{"compound": "Tl2S", "space_group": "R3", "system": "on the r2SCAN+rVV10 structure", "method": "LC-ωPBE", "calculated lowest direct bandgap [eV]": 5.21, "measured": "band gap = 1.12 eV (anti-CdI2-type superstructure, optical absorption)"}
{"compound": "NaBaMnCl6", "space_group": "C2", "method": "HSE06", "calculated lowest direct bandgap [eV]": 1.94}
{"compound": "CoAs2O6", "space_group": "P-31m", "method": "r²SCAN+U", "calculated lowest direct bandgap [eV]": 3.25}
{"compound": "CdZnSbAs", "space_group": "P21/c", "method": "HSE06", "calculated lowest direct bandgap [eV]": 0.67}
{"compound": "Mg2SnO4", "space_group": "P4122", "method": "HSE06", "calculated lowest direct bandgap [eV]": 4.85, "calculated electronic band gap Eg with SOC included [eV]": 4.75, "calculated spin-orbit-corrected direct band-gap energy [eV]": 4.85}
{"compound": "FrGeF5", "space_group": "Imma", "method": "HSE06", "calculated lowest direct bandgap [eV]": 7.76, "calculated electronic band gap Eg with SOC included [eV]": 7.33, "calculated spin-orbit-corrected direct band-gap energy [eV]": 7.43}
{"compound": "Tl2BrCl", "space_group": "Fm-3m", "method": "r²SCAN+rVV10", "calculated lowest direct bandgap [eV]": 2.21, "calculated electronic band gap Eg with SOC included [eV]": 1.53}
{"compound": "C10H10N4", "space_group": "P-1", "method": "r²SCAN+rVV10", "calculated lowest direct bandgap [eV]": 2.69}
{"compound": "BaZr4(AsO4)6", "space_group": "R-3", "method": "r2SCAN", "calculated lowest direct bandgap [eV]": 5.24}
{"compound": "Na2TlReCl8", "space_group": "P2/m", "method": "HSE06", "calculated lowest direct bandgap [eV]": 0.86}
{"compound": "Cs2ZrAs2O6", "space_group": "P-3m1", "method": "r2SCAN", "calculated lowest direct bandgap [eV]": 3.68}
{"compound": "KCrF6", "space_group": "R-3", "method": "HSE06", "calculated lowest direct bandgap [eV]": 2.82}
{"compound": "C5H5N5O5", "space_group": "C2/c", "method": "HSE06", "calculated lowest direct bandgap [eV]": 2.33, "calculated electronic band gap Eg with SOC included [eV]": 2.26}
{"compound": "LiAgF4", "space_group": "C2/c", "method": "HSE06", "calculated lowest direct bandgap [eV]": 3.52, "calculated electronic band gap Eg with SOC included [eV]": 3.39}
{"compound": "La4NS3Cl3", "space_group": "P63mc", "method": "HSE06", "calculated lowest direct bandgap [eV]": 4.05, "calculated electronic band gap Eg with SOC included [eV]": 4.03}
{"compound": "EuPd(IO3)4", "space_group": "P1", "method": "HSE06", "calculated lowest direct bandgap [eV]": 0.52}
{"compound": "quicklime", "space_group": "P63/mmc", "method": "HSE06", "calculated lowest direct bandgap [eV]": 5.53, "measured": "CaO (NaCl structure, Fm-3m): smallest direct gap = 6.88 eV (2 K, at X)"}
{"compound": "AgPb5Cl12", "space_group": "C2/m", "method": "HSE06", "calculated lowest direct bandgap [eV]": 1.51, "calculated electronic band gap Eg with SOC included [eV]": 1.49}
{"compound": "Ba5Pt2AlO11", "space_group": "Pnma", "method": "HSE06", "calculated lowest direct bandgap [eV]": 0.78}
{"compound": "C14H26N2O10", "space_group": "P1", "method": "r²SCAN+rVV10", "calculated lowest direct bandgap [eV]": 5.20}
{"compound": "bismuthinite (Bi2S3)", "space_group": "Pnma", "system": "on the r2SCAN+rVV10 structure", "method": "G₀W₀@r²SCAN, plus r²SCAN's shift by spin-orbit coupling", "calculated lowest direct bandgap [eV]": 1.52, "measured": "Bi2S3 (Pnma): smallest direct gap = 1.7 eV (electrodeposited film)"}
{"compound": "Tl3Ge2Cl7", "space_group": "I4/mmm", "method": "r²SCAN+rVV10", "calculated lowest direct bandgap [eV]": 1.26, "calculated electronic band gap Eg with SOC included [eV]": 1.19}
{"compound": "BaSiB2Se6", "space_group": "P1", "method": "HSE06", "calculated lowest direct bandgap [eV]": 3.26, "calculated electronic band gap Eg with SOC included [eV]": 3.05}
{"compound": "NaAg2Be4Al3O10", "space_group": "R-3m", "method": "HSE06", "calculated lowest direct bandgap [eV]": 4.26}